Simulation summary

Formula, Space group, Case, lab value, Functional, Result
kotulskite (PdTe), P63/mmc, -1.2% biaxial strain in the (10-10) plane, "unstrained PdTe (P63/mmc): electron–phonon coupling constant 0.7 (polycrystal, by McMillan's formula, McMillan formula from Tc and a Debye temperature of 200 K)", r²SCAN, lowest optical phonon frequency at Γ (imaginary shown as negative) 65.00 cm^-1; total EPC strength λ 0.745; average distance an electron travels between collisions at room temperature 4.725 nm
calcium nickel nitride, P42/mmc, -, -, GGA-PBEsol, lowest optical phonon frequency at Γ (imaginary shown as negative) 119.3 cm^-1